Crystal	Symmetry	Functional	Remark	Result	observed
YCuZnAs2	P3m1	HSE06	-	electronic dielectric constant 14.5; refractive index 3.81; optical birefringence 0.143; sub-bandgap reflectance 0.342; high-frequency polarizability α∞ 19.0 Å³ per formula unit	-
LaMgCuP2	No. 156	HSE06	-	electronic dielectric constant 10.9; refractive index 3.30; optical birefringence 0.050; sub-bandgap reflectance 0.287; high-frequency polarizability α∞ 18.9 Å³ per formula unit	-
RbCdAuS2	No. 54	HSE06	-	electronic dielectric constant 4.50; refractive index 2.12; optical birefringence 0.235; sub-bandgap reflectance 0.129; high-frequency polarizability α∞ 17.1 Å³ per formula unit	-
Sc2TiO5	No. 63	r2SCAN	-	electronic dielectric constant 4.44; min ω_opt(Γ) 102 cm^-1; maximum zone-center phonon frequency with LO-TO splitting 861 cm^-1; average frequency ω_avg of the polar lattice vibrations 231 cm^-1; lowest principal value of static εr 12.6	-
LiMoO2	No. 166	r2SCAN+U and HSE06	-	electronic dielectric constant 5.81; ε_ionic 10.9; refractive index 2.41; optical birefringence 0.784; sub-bandgap reflectance 0.171; high-frequency polarizability α∞ 5.97 Å³ per formula unit	-
Ba7Ta3O15	No. 1	HSE06	-	electronic dielectric constant 3.90; refractive index 1.97; optical birefringence 0.059; sub-bandgap reflectance 0.107; high-frequency polarizability α∞ 48.7 Å³ per formula unit	-
ZnGa2Te2S2	No. 1	r2SCAN and r2SCAN+rVV10	-	electronic dielectric constant 7.41; ε_ionic 3.09; refractive index 2.72; optical birefringence 0.191; sub-bandgap reflectance 0.214; high-frequency polarizability α∞ 28.7 Å³ per formula unit	-
Ba4TiP4	No. 218	r2SCAN and r2SCAN+rVV10	-	electronic dielectric constant 7.78; ε_ionic 10.3; refractive index 2.79; optical birefringence 0.000; sub-bandgap reflectance 0.223; high-frequency polarizability α∞ 47.2 Å³ per formula unit	-
copper(II) pyroarsenate	No. 15	HSE06	-	electronic dielectric constant 3.37; refractive index 1.84; optical birefringence 0.145; sub-bandgap reflectance 0.087; high-frequency polarizability α∞ 14.6 Å³ per formula unit	-
strontium hexahydroxozincate	No. 14	r2SCAN	-	electronic dielectric constant 2.96; ε_ionic 22.2; refractive index 1.72; optical birefringence 0.009; sub-bandgap reflectance 0.070; high-frequency polarizability α∞ 13.5 Å³ per formula unit	-
BaAl4O7	No. 31	r2SCAN	-	electronic dielectric constant 2.79; ε_ionic 7.84; refractive index 1.67; optical birefringence 0.011; sub-bandgap reflectance 0.063; high-frequency polarizability α∞ 14.4 Å³ per formula unit	-
TlSb3S5	P21/c	r2SCAN	-	electronic dielectric constant 9.98	-
KNaSO4	No. 156	HSE06	-	electronic dielectric constant 2.22; refractive index 1.49; optical birefringence 0.007; sub-bandgap reflectance 0.039; high-frequency polarizability α∞ 6.66 Å³ per formula unit	refractive index = 1.494 (powder, at 589 nm, along c, grain immersion)
GeWO5	No. 2	r2SCANh	-	electronic dielectric constant 4.63; min ω_opt(Γ) 118 cm^-1; maximum zone-center phonon frequency with LO-TO splitting 1022 cm^-1	-
InZr3F15	No. 167	HSE06	-	electronic dielectric constant 2.50; refractive index 1.58; optical birefringence 0.001; sub-bandgap reflectance 0.051; high-frequency polarizability α∞ 18.8 Å³ per formula unit	-
Co2FeGeO6	No. 146	HSE06	-	electronic dielectric constant 5.27; refractive index 2.30; optical birefringence 0.062; sub-bandgap reflectance 0.155; high-frequency polarizability α∞ 13.5 Å³ per formula unit	-
CaNi(SeO4)2	R-3	HSE06	-	electronic dielectric constant 3.22; refractive index 1.79; optical birefringence 0.049; sub-bandgap reflectance 0.081; high-frequency polarizability α∞ 14.7 Å³ per formula unit	-
Cu3Ta7O19	No. 176	HSE06	-	electronic dielectric constant 5.22; refractive index 2.28; optical birefringence 0.046; sub-bandgap reflectance 0.153; high-frequency polarizability α∞ 47.4 Å³ per formula unit	-
LiNO2·H2O	P21/c	HSE06	-	electronic dielectric constant 2.15; refractive index 1.47; optical birefringence 0.193; sub-bandgap reflectance 0.036; high-frequency polarizability α∞ 4.52 Å³ per formula unit	-
NaNbSe2	No. 194	HSE06	-	electronic dielectric constant 11.6; refractive index 3.41; optical birefringence 1.384; sub-bandgap reflectance 0.299; high-frequency polarizability α∞ 15.2 Å³ per formula unit	-
Ca6RuO8	Fm-3m	HSE06	-	electronic dielectric constant 3.52; refractive index 1.88; optical birefringence 0.000; sub-bandgap reflectance 0.093; high-frequency polarizability α∞ 22.9 Å³ per formula unit	-
KScO2	No. 166	HSE06	-	electronic dielectric constant 3.39; refractive index 1.84; optical birefringence 0.136; sub-bandgap reflectance 0.088; high-frequency polarizability α∞ 5.78 Å³ per formula unit	-
Ga2AlVO6	C2/c	r2SCAN+U and HSE06	-	electronic dielectric constant 3.68; ε_ionic 6.23; refractive index 1.92; optical birefringence 0.066; sub-bandgap reflectance 0.099; high-frequency polarizability α∞ 11.6 Å³ per formula unit	-
Sr2InTaO6	I4/m	HSE06	-	electronic dielectric constant 3.92; refractive index 1.98; optical birefringence 0.021; sub-bandgap reflectance 0.108; high-frequency polarizability α∞ 15.8 Å³ per formula unit	-
tetragonal potassium hexachlorostannate(IV)	No. 128	HSE06	-	electronic dielectric constant 2.79; refractive index 1.67; optical birefringence 0.005; sub-bandgap reflectance 0.063; high-frequency polarizability α∞ 21.5 Å³ per formula unit	K2SnCl6 (Fm-3m): refractive index = 1.657 (single crystal, at 589 nm, 298 K)
Al5Sb3Se3	No. 25	r2SCAN and r2SCAN+rVV10	-	electronic dielectric constant 7.40; ε_ionic 2.32; refractive index 2.72; optical birefringence 0.082; sub-bandgap reflectance 0.214; high-frequency polarizability α∞ 50.0 Å³ per formula unit	-
zinc orthotitanate	No. 74	r2SCAN	has imaginary modes	electronic dielectric constant 4.97; refractive index 2.23; optical birefringence 0.182; sub-bandgap reflectance 0.145; high-frequency polarizability α∞ 10.3 Å³ per formula unit; ωLO,max 732 cm^-1	Zn2TiO4 (Fd-3m): refractive index = 2.17 (at 589 nm)
CA2	No. 31	r2SCAN	-	electronic dielectric constant 2.62; ε_ionic 6.10; refractive index 1.62; optical birefringence 0.020; sub-bandgap reflectance 0.056; high-frequency polarizability α∞ 13.3 Å³ per formula unit	CaAl4O7 (C2/c): refractive index = 1.64 (single crystal, approximate, 0.4% Nd); CaAl4O7 (monoclinic, C2/c): size of the birefringence = 0.035 (single crystal, at 589 nm)
Gd3ScO6	No. 36	HSE06	-	electronic dielectric constant 3.96; refractive index 1.99; optical birefringence 0.045; sub-bandgap reflectance 0.110; high-frequency polarizability α∞ 16.7 Å³ per formula unit	-
Zn2BeO3	Imm2	HSE06	-	electronic dielectric constant 3.51; refractive index 1.87; optical birefringence 0.023; sub-bandgap reflectance 0.092; high-frequency polarizability α∞ 6.46 Å³ per formula unit	-
Zn2TaN3	No. 36	r2SCAN	-	electronic dielectric constant 6.36; ε_ionic 5.78; refractive index 2.52; optical birefringence 0.062; sub-bandgap reflectance 0.187; high-frequency polarizability α∞ 11.6 Å³ per formula unit	-
BaMgCr2O8	P-3m1	r2SCAN	-	electronic dielectric constant 3.14; ε_ionic 5.65; refractive index 1.77; optical birefringence 0.113; sub-bandgap reflectance 0.078; high-frequency polarizability α∞ 18.4 Å³ per formula unit	-